AuBa2InO6 (Fm-3m, no. 225) / r2SCAN+rVV10 / computed energy gap: 0.2 eV
MnO6SbSr2 (C2/m, no. 12) / r2SCAN+U / mass per unit volume: 5.93 g/cc / E_hull (compound itself excluded from the hull): 6 meV atom⁻¹
F6Na2NiPd (R3, no. 146) / r²SCAN / total magnetic moment per atom: 0.0 Bohr magnetons per atom
La2Y3P4 (R-3m) / r²SCAN / mean atomic volume: 27 Å³/atom
copper aluminum diselenide (R-3m, no. 166) / PBEsol / lowest zone-centre optic mode frequency (negative when imaginary): 74.30 cm-1
As2InLiSr (I-4m2, no. 119) / r²SCAN / mass per unit volume: 5.02 g/cc / E_hull (compound itself excluded from the hull): 21 meV atom⁻¹ / E_coh: 3.19 eV/atom
beryllium silicate (Imma, no. 74) / r²SCAN / mean atomic volume: 7 Å³/atom; vs experimental value: Be2SiO4 (R-3): volume = 8.75 Å³/atom (298 K, diffraction)
Zn2SnGeO6 (R3) / PBEsol / aggregate shear-wave velocity VS: 2.709 km s⁻¹ / Debye characteristic temperature from elastic data: 409.6 K
In2NP (R3m, no. 160) / PBEsol / incompressibility: 86 GPa
valentinite (antimony trioxide) / r²SCAN / mass per unit volume: 5.64 g/cc / E_hull (compound itself excluded from the hull): -58 meV atom⁻¹ / E_coh: 4.09 eV/atom; vs experimental value: density = 5.76 g/cm³ (valentinite, printed as specific gravity); Sb2O3 (phase not stated): cohesive energy = 4.14 eV per atom (heats of formation)
MgSe2Zn (R3m, no. 160), +0.75% (0001) biaxial strain / LDA / cell parameter a: 4.071 angstrom / c-axis lattice parameter: 19.83 angstrom / mass per unit volume: 4.333 g/cc / average nearest-neighbor distance: 2.454 angstrom / smallest first-neighbour distance of magnesium: 2.514 angstrom / longest center-to-vertex distance in the Mg coordination polyhedron: 2.554 angstrom
fluorite-type cobalt disilicide (Fm-3m, no. 225), uniaxial strain ε = -1% along [001] / optB88-vdW / mean atomic volume: 13 Å³/atom; vs experimental value: unstrained CoSi2 (Fm-3m): volume = 12.87 Å³/atom (diffraction)